Computed values

## LuPd₂Th (Amm2)
PET-MAD, by thermodynamic integration results
uMLIP-predicted melting point: 1239 K
uMLIP-predicted latent heat of melting: 56.8 kJ/mol
relative volume change upon melting from a universal machine-learning interatomic potential: 1.4 %

## half-Heusler IrSbTi, element: Sb
r2SCAN, harmonic results
r2SCAN first phonon gap ω_top/ω_bottom (no gap = 1): 1.11
r2SCAN zero-point vibrational energy: 33.7 meV atom⁻¹
phonon entropy at 298 K calculated with r2SCAN: 93.9 J/(mol K)
molar heat capacity at constant volume at 298 K (harmonic, r²SCAN): 69.6 J/(mol K)
mean vibration frequency of antimony atoms with the r²SCAN meta-GGA: 166 cm^-1
one-dimensional root-mean-square displacement of antimony at 298 K from r2SCAN: 0.062 angstrom

## elemental silicon (Si)
PBEsol results
mean linear expansion coefficient α at 300 K: 2.406 ppm/K
mode-averaged Grüneisen parameter at T = 300 K: 0.410
isobaric heat capacity at 300 K: 19.99 J/(mol K)
S(298.15 K): 19.57 J/(mol K)
experimental value: linear thermal expansion coefficient 2.7 10⁻⁶/K (polycrystal, 298 K, polysilicon), Grüneisen parameter 0.44 (298 K, heat capacity taken from Debye model, expansion and bulk modulus), heat capacity 20 J/(mol K) (cubic, single crystal), standard entropy 18.8 J/(mol K) (diamond, 298 K)

## ordered Mg₀.₂₅Zn₀.₇₅O (Pm3̄m)
PBEsol results
mean linear expansion coefficient α at 300 K: 12.87 ppm/K
mode-averaged Grüneisen parameter at T = 300 K: 1.943
isobaric heat capacity at 300 K: 42.74 J/(mol K)
S(298.15 K): 42.74 J/(mol K)

## ordered CaTe₀.₅Se₀.₅ (P4/mmm)
PET-OMAD-S (machine-learned potential) results
mean linear expansion coefficient α at 300 K: 13.47 ppm/K
mode-averaged Grüneisen parameter at T = 300 K: 1.312
isobaric heat capacity at 300 K: 48.76 J/(mol K)
S(298.15 K): 77.42 J/(mol K)

## epsilon-TiH2 (I4/mmm)
PBEsol, quasi-harmonic to first order, at constant pressure results
isobaric heat capacity C_p at 300 K (PBEsol): 28.8 J/(mol K)
experimental value: heat capacity 30.12 J/(mol K) (295 K, quoted literature value)

## tetragonal calcium tungsten oxide (CaWO4), temperature: 300
PET-MAD, anharmonic (SCPH), at 300 K, on a structure that the potential relaxed and DFT didn't results
mean atomic volume at 300 K by SCPH with a machine-learned force field (MLFF): 13.19 Å³/atom
vibrational entropy at 300 K by SCPH in a learned potential: 124.2 J/(mol K)
experimental value: volume 13.02 Å³/atom (298 K, diffraction), standard entropy 126.4 J/(mol K) (scheelite, 298.15 K)

## wurtzite boron monophosphide (BP), at p = 16 GPa
PET-OMAD-S (machine-learned potential) results
S(298.15 K): 20.30 J/(mol K)
experimental value: BP (zincblende, F-43m) at ambient pressure: standard entropy 26.8 J/(mol K) (298.15 K)